| compound | symmetry | measured | functional | remark | result |
|---|---|---|---|---|---|
| CuO2Rh | P63/mmc, #194 | CuO2Rh (3-layer polytype, R-3m): band gap 1.9 eV (powder, absorption edge in diffuse reflectance) | HSE06 | - | calculated band gap 2.25 eV |
| Tl2InCrI6 | R-3 | - | HSE06 | - | calculated band gap 1.09 eV |
| Y2ZnCu | Fm-3m | - | r2SCAN | doubtful | electronic density of states near the Fermi level (within about 0.4 eV) 0.716 states/eV per atom |
| AlF4Na | Pnma, #62 | - | r²SCAN, of the electrons alone, at long wavelengths | - | real part of the refractive index 1.360; birefringence magnitude 0.009 |